DFT results

1. Li2YSbSe4 (P2/m, monoclinic): rMGGAC orientationally averaged effective hole mass (harmonic average) 0.327 m_e
2. CrRu6Ga5 (Cmmm, orthorhombic): r²SCAN Cr 3d PDOS at EF (states/eV/Cr atom) 0.82, Ru 4d PDOS at EF (states/eV/Ru atom) 1.20, Ga 4s PDOS at EF (states/eV/Ga atom) 0.021, Ga 4p PDOS at EF (states/eV/Ga atom) 0.15
3. monoclinic Sc2O3, point defect N_O, Wyckoff position 2a (0, 0, 0): r2SCAN with HSE06 band edges (remark: further charges may be stable) ZPL energy for electron capture by the 0 charge state 3.58 eV
4. C20H16Br2CuN8O8 (P-1, triclinic): HSE06 computed bandgap energy 2.96 eV
5. half-Heusler ZrPdSn, temperature: 300: Boltzmann equation in the hybrid HSE06 orientationally averaged κph at T = 300 K from the BTE with HSE06 force constants 16.22 W/(m·K), lowest principal lattice thermal conductivity (LTC) at 300 K from an HSE06 phonon BTE calculation 16.22 W/(m·K), κL anisotropy (max/min) at 300 K from the HSE06 phonon BTE 1.00, mode-averaged relative phonon linewidth ⟨Γ/ω⟩ (HSE06 + BTE, 300 K) 0.37 %, off-diagonal share of the lattice thermal conductivity at 300 K in an HSE06 BTE calculation 0.36 %
6. CrMnCoSi (F-43m, cubic): r²SCAN volume-specific absorption cross-section σ_abs/V of a small sphere in H₂O (400–700 nm) 6.2 μm²/μm³, volume-specific absorption cross-section σ_abs/V of a small sphere in H₂O (700–1350 nm) 3.0 μm²/μm³
7. LiMnFeF6 (P321, trigonal): r2SCAN+U mean combined spin moment of each Mn atom and the polarization it induces 5 μ_B, mean combined spin moment of each Fe atom and the polarization it induces 5 μ_B
8. Cu2HgSiS4 (Pmn21, orthorhombic), point defect P_Si: r2SCAN with HSE06 band edges (remark: further charges may be stable) (+1/0) charge transition level above the VBM 1.62 eV, (+1/0) charge transition level below the CBM 0.02 eV
9. Ca4Ga2Sn5 (P2/m): r²SCAN E_f -0.49 eV per atom
10. Rb2Al2BiAsH2 (Pc, monoclinic), 2:2 superlattice: r²SCAN CBM effective mass 0.14 m_e
11. Ag3CuIn4Te8 (P-4, tetragonal): r2SCAN+rVV10 and r2SCAN longitudinal e_max 0.08 C/m2, maximum longitudinal piezoelectric coefficient d33* 2.0 pC/N, maximum piezoelectric strain constant in shear 3.9 pC/N, abs(dh) 0.0 pC/N, largest longitudinal piezoelectric voltage constant 17.9 mV m/N, max. coupling kt² 0.1 %
12. SrThP2S8 (P42/mbc): r2SCAN+rVV10 Pugh's ductility index (B/G) 2.01, longitudinal wave velocity 4.01 km/s, transverse speed of sound 2.19 km/s, mean sound velocity vm 2.44 km/s, Debye characteristic temperature 250 K, κL,min 0.55 W/(m·K)
13. linarite (PbCu(SO4)(OH)2): r2SCAN+rVV10 cell volume per atom 11.1 Å3/atom; vs expt.: volume = 11.35 Å³/atom (diffraction)
14. Fr2LiAlBi2 (Ibam, orthorhombic): r2SCAN+rVV10 hull distance 0.0 meV per atom, ρ 6.68 g/cm3, formation energy with SOC -0.498 eV per atom
15. Li3Tl3MgBr8 (R-3m, rhombohedral): r2SCAN+rVV10 hull distance 43 meV per atom, cohesive energy of the solid 3.09 eV per atom, ρ 5.12 g/cm3, formation energy with SOC -1.344 eV per atom
16. Pb2CdS3 (Imm2): r2SCAN+rVV10 shifted to the HSE06 gap static refractive index n(0) 3.27, high-frequency dielectric constant ε∞ 10.7, RI at 589 nm 3.89, static electronic birefringence 0.066, birefringence at 589 nm 0.105, lowest photon energy with direct absorption coefficient α_dir ≥ 1 μm⁻¹ 1.58 eV
17. a-Ge18Sb9Se73 (at.%): a learned potential mass density 4.260 g/cm3, total atomic number density 31.411 atoms/nm³
18. TiSnWO6 (P21/c, monoclinic): r²SCAN net magnetic moment μ 0.00 μB per atom
19. ReSSe (P3m1, trigonal): rVV10 (remark: without LO-TO splitting) maximum zone-center phonon frequency (no LO-TO splitting) 346 cm^-1
20. C16H12N2O5Pb (C2/c, monoclinic): r2SCAN+rVV10 shifted to the HSE06 gap principal refractive index at 589 nm (7° from a) 1.62, refractive index for 589 nm light polarised parallel to the b-axis 1.89, refractive index at 589 nm nearly normal to the ab plane 2.08
21. LiPbVCl6 (P312, trigonal): r2SCAN+U cell volume per atom 24.6 Å3/atom
22. (110)-oriented AgNi(CO3)2 surface (C2/c, monoclinic), outermost layer a half-occupied layer of O, subsurface a half-occupied layer of O and C, from the bulk band edges: r2SCAN+U surface ionization energy 7.02 eV
23. Li2O2 (P-62m, hexagonal), conduction electrons: r2SCAN with spin–orbit coupling peak τ-scaled power factor σS²/τ at 300 K 44 ×10¹⁰ W/(m K² s), peak τ-scaled power factor σS²/τ at 600 K 120 ×10¹⁰ W/(m K² s), peak τ-scaled power factor σS²/τ at 900 K 180 ×10¹⁰ W/(m K² s)
24. C14 Laves phase EuMg2: r²SCAN volume scaling exponent of the magnetic moment 0.02, bulk modulus under hydrostatic loading 28.8 GPa